DFT results

With PBEsol, we obtain for USnTe in P4/nmm a cell volume per atom of 26.0 Å³/atom. When it is measured, the volume is 27.61 Å³/atom (diffraction).
Calculations on ilmenite-type LiTaO3 in R-3, rhombohedral with PBEsol yield a cell volume per atom of 11.1 Å³/atom. Experiment gives LiTaO3 (R3c) a volume of 10.56 Å³/atom (diffraction).